| Formula | Space group | Case | Theory | Remark | Result | experiment |
|---|---|---|---|---|---|---|
| tetragonal YbPtPb2 | P4/mmm | - | PBEsol | - | highest Gamma-point phonon wavenumber of the calculated cell 127.8 cm⁻¹; ν_H 0.339; polycrystalline longitudinal sound velocity 2.766 km/s; isotropic aggregate V_S 1.364 km/s; Debye characteristic temperature from elastic data 161.5 K | - |
| tetragonal SrAuZnSi2 | I-4m2 | - | r2SCAN | - | compression modulus 86 GPa | - |
| MgSO4 | Pnma | - | r2SCAN | without LO-TO splitting | highest-frequency Γ mode without LO–TO splitting 1259 cm⁻¹ | highest zone-centre phonon = 1256 cm⁻¹ (powder, Raman spectroscopy) |
| B2 ScMg | Pm-3m | - | r2SCAN | - | shear modulus of elasticity 31.7 GPa; Young's modulus 79.0 GPa; ν 0.25; ρ_calc 2.47 g/cm^3; inverse volume compressibility 51.9 GPa; universal anisotropy 3.6 | - |
| ferroelectric LiTaO3 | R3c | La on Li's site | r²SCAN with HSE06 band edges | further charges may be stable | number of singly occupied orbitals in the +2 charge state 0.00; number of singly occupied orbitals in the +1 charge state 1 | - |
| cubic HfV2O7(100) surface | Pa-3 | outermost layer O, subsurface V | r2SCAN | - | surface energy 0.6 J/m^2 | - |
| trigonal LiMnAlF6 | P-31c | - | HSE06 | - | max. abs. magnetic moment per Mn atom (within atomic spheres) 4.33 μ_B | - |
| trigonal Sr3Se2Te | P-3m1 | - | r2SCAN | - | formation enthalpy -2.3 eV/atom | - |